WC-type NNb; PBEsol (remark: doubtful); ħω_p,c: 1.404 eV; vs expt.: NNb (Fm-3m): plasma energy 8.89 eV (film, Drude-Lorentz fit to a published dielectric function)